DFT results

Calculations on Sr₃AlHO₄ (I4/mcm, tetragonal) with an estimate of Ce³⁺'s light (r²SCAN+U ΔSCF and a learned potential's force constants, scaled to measurement) yield an estimated energy of Ce³⁺'s 5d-4f emission of 3.07 eV.